Simulation summary

We ran r2SCAN, of the electrons alone, at long wavelengths on TlScSe2 (R-3m) and found that its birefringence is 0.177 and its optical index n is 2.992. We ran r2SCAN, from the optical spectrum on C14 Laves phase CaCd2 and found that its free-carrier plasma frequency ωp is 4.31 eV. When tetragonal Mg-Pt-Al compound MgPt4Al4 (P4/m, no. 83) is calculated with PBE, the average volume per atom is 16.9 Å³ per atom. We ran r2SCAN+rVV10 on hexagonal sodium strontium nitride (NaSr3N) (P6_3/mmc, no. 194) and found that its computed band gap Eg is 0.00 eV. We ran r2SCAN on tetragonal Tl4SiO4 (P4_2/n, no. 86) and found that its DOS effective mass of electrons mde is 1.28 m_0, its electron effective mass in the lightest direction is 0.60 m_0, its electron effective mass in the heaviest direction is 1.98 m_0, its vertical energy gap from the conduction band edge to the next band up is 0.37 eV, its density of states effective mass of holes mdh is 4.50 m_0 and its lowest hole effective mass in any crystal direction is 1.29 m_0. When rhombohedral Ag-Al compound AgAl6 (R-3, no. 148) is calculated with PET-MAD-S 1.6 (machine-learned potential) (remark: without LO-TO splitting), the ω_max(Γ) is 323 cm^-1. When rock-salt MgS (Fm-3m) (+3% uniaxial strain along [001]) is calculated with r2SCAN, the total energy per atom referenced to zero strain is 5.760 meV/atom and the uniaxial tensile stress (negative in compression) is 3.344 GPa. We ran phonons alone in r2SCAN, at 300 K on Li2PdPb (F-43m) and found that its r2SCAN electron mean free path at 300 K is 8.7 nm. We ran HSE06 on orthorhombic Ga3AsP2 (Imm2, no. 44) and found that its computed band gap Eg is 2.11 eV. We ran PBE on rhombohedral lanthanum yttrium gallium oxide (LaYGa2O6) (R32, no. 155) (remark: doubtful) and found that its harmonic mean of the directional hole effective masses is 1.721 m_0. When monoclinic NaCaC2N (Cm, no. 8) is calculated with r2SCAN, fully quasi-harmonic, the αV/3 at 300 K (r2SCAN, full QHA) is 16.1 ×10⁻⁶ K⁻¹. When rhombohedral titanium tantalum sulfide (TiTa3S8) (R3m, no. 160) is calculated with r2SCAN+rVV10 (remark: the magnetic order is undecided), the largest local moment is 0.28 μ_B, the magnetization is 0.05 T, the spin polarization ratio at the Fermi energy (absolute value) is 50 % and the energy change from FM to the most stable non-FM ordering is 1 meV per magnetic atom. We ran r2SCAN on trigonal titanium molybdenum antimonide (Ti4MoSb) (P3m1, no. 156) and found that its E_form is -0.28 eV/atom. When cubic Ta-Co compound Ta3Co (Pm-3n, no. 223) is calculated with r2SCAN+rVV10, the mass per unit volume is 15.62 g cm⁻³, the decomposition energy (negative if stable) is 97 meV/atom, the energy of cohesion is 7.54 eV/atom and the total density of states (TDOS) at EF is 0.49 per eV per atom. When tetragonal Mn-Pt-Zn compound MnPt2Zn (I4/mmm, no. 139) is calculated with PBE, the computed band gap Eg is 0.00 eV. We ran r2SCAN+U on AgMoF6 (P-1) (remark: the magnetic order is undecided) and found that its largest local moment is 0.54 μ_B, its magnetization is 0.09 T and its energy change from FM to the most stable non-FM ordering is 0.0 meV per magnetic atom. We ran r2SCAN+rVV10 on tetragonal KSn2I4Br (I4/mcm, no. 140) and found that its DOS effective mass of electrons mde is 1.08 m_0, its electron effective mass in the lightest direction is 0.35 m_0, its electron effective mass in the heaviest direction is 25.11 m_0, its vertical energy gap from the conduction band edge to the next band up is 0.11 eV, its density of states effective mass of holes mdh is 3.56 m_0 and its lowest hole effective mass in any crystal direction is 1.13 m_0. We ran Boltzmann equation in PET-OMat, on a structure that the potential relaxed and DFT didn't on orthorhombic rubidium uranium oxide (Rb2UO4) (Pbam, no. 55) (temperature: 300) and found that its wave-like tunneling fraction of κL at 300 K from the Boltzmann transport equation with a machine learning potential is 6 %, its four-phonon scattering rate normalized to the total rate for heat-carrying phonons at 300 K (BTE with MLP force constants) is 11 % and its thermal-conductivity-weighted median phonon mean free path at 300 K from the BTE with a machine-learning interatomic potential is 5.9 nm. We ran PBEsol on cubic lanthanum scandium oxide (La3ScO) (Pm-3m, no. 221) and found that its fully quasi-harmonic average linear thermal expansivity at 300 K using the PBEsol functional is 10.5 ×10⁻⁶ K⁻¹, its proportion of the positive thermal expansion contribution cancelled by negative-Grüneisen phonons at 300 K in PBEsol is 0.0 % and its absolute value of the thermal pressure coefficient at 300 K (PBEsol) is 1.83 MPa/K. We ran r2SCAN+rVV10 on orthorhombic RbSb2O3Br (Fmm2, no. 42) and found that its decomposition energy (negative if stable) is 28 meV/atom. When orthorhombic BaInSe2Cl (Pmc2_1, no. 26) is calculated with r2SCAN+rVV10, the total magnetic moment per atom is 0.00 μB per atom. When Li3IrAl2 (R3m) is calculated with r2SCAN, the average volume per atom is 16.0 Å³ per atom. Experimentally, TlCl (Pm-3m) has a band gap of 3.2 eV (single crystal, luminescence excitation spectra). We ran r2SCAN+rVV10 on orthorhombic thallium chloride (TlCl) (Cmmm, no. 65) and found that its computed band gap Eg is 2.17 eV. We ran r2SCAN on NaSrCu2P2 (Pnnm) and found that its computed band gap Eg is 0.00 eV. We ran r2SCAN on ErCu2Ga2 (I4/mmm) and found that its E_form is -0.46 eV/atom. We ran PBE on Ni2CoTe2 (P21/m) and found that its mass per unit volume is 8.11 g cm⁻³, its energy of cohesion is 3.99 eV/atom and its total density of states (TDOS) at EF is 0.72 per eV per atom. We ran PBEsol on trigonal tungsten aluminum nitride (WAlN2) (P3m1, no. 156) and found that its θD from the mean sound velocity is 507.3 K. We ran PBEsol on tetragonal Hf2ZrC2N (I4mm, no. 107) and found that its bulk modulus is 261 GPa. When tetragonal rubidium lithium magnesium sulfide (RbLiMgS2) (I-4m2, no. 119) is calculated with PBE, the E_form is -1.37 eV/atom. Measurements on VH2 (Fm-3m) find a volume of 6.49 Å³/atom (diffraction). When γ-VH2 (Fm-3m, no. 225) is calculated with r2SCAN, the average volume per atom is 6.1 Å³ per atom. When hexagonal lutetium aluminum oxide (LuAlO3) (P6_3/mmc, no. 194) is calculated with PBE+D3(BJ), the computed direct band gap is 3.813 eV. As measured, UO2F2 (R-3m) has a density of 6.37 g/cm³. We ran r2SCAN+rVV10 on rhombohedral UO2F2 (R-3m, no. 166) and found that its mass per unit volume is 6.67 g cm⁻³, its decomposition energy (negative if stable) is -96 meV/atom and its energy of cohesion is 6.16 eV/atom.